With DFT (r2SCAN), we obtain for CaY4S7 in Cm a calculated energy gap of 1.4 eV.
Calculations on ScZrGa4 (010) in Imm2 (film 9.8 angstroms in thickness) with HSE12 yield a calculated energy gap of 0.0 eV.
Calculations on BaMgS2 in P21/c with hybrid DFT (HSE06) yield a calculated energy gap of 3.2 eV.
With DFT-PBEsol, we obtain for Co2ZrGe2 in I4/mmm ((110)-plane biaxial strain: +1.6%) a calculated energy gap of 0.0 eV.
Calculations on MoN2 in P6_3/mmc (pressurized to 5 GPa) with hybrid DFT (HSE06) yield a calculated energy gap of 1.6 eV.
With M06-HF, we obtain for Na2Al2Po3Te in Fmm2 a calculated energy gap of 6.0 eV.
With hybrid DFT (HSE06), we obtain for Na2MgHgF6 in R3 (ε_[1-100] = -1%, uniaxial) a calculated energy gap of 5.0 eV.
Calculations on Ga3Te2Se in Cmcm with hybrid DFT (HSE06) yield a calculated energy gap of 1.4 eV. In the lab, Ga3Te2Se (alloy, C2/m) shows a band gap of 1.78 eV (nanostructure, room-temperature photoluminescence).
Calculations on Ac4GaCl5 in Immm with hybrid DFT (HSE06) yield a calculated energy gap of 0.0 eV.
Calculations on RbCu3S2 in C2/m with hybrid DFT (HSE06) yield a calculated energy gap of 1.5 eV.
Calculations on ScHf2Pd2 in P4/mbm with DFT (r2SCAN) yield a calculated energy gap of 0.0 eV.
With DFT (r2SCAN), we obtain for IrRu7 in Fm-3m (+2.25% shear, axes [110] and [001]) a calculated energy gap of 0.0 eV.
With hybrid DFT (HSE06), we obtain for SnCl4 in P21/c a calculated energy gap of 4.7 eV.
With hybrid DFT (HSE06), we obtain for CaCuAs in P6_3/mmc a calculated energy gap of 0.5 eV.
Calculations on CaCu5Ga7 in Imm2 with hybrid DFT (HSE06) yield a calculated energy gap of 0.0 eV.
Calculations on Ga5Al2PAs6 in R3m with HISS+SOC yield a calculated energy gap of 2.1 eV.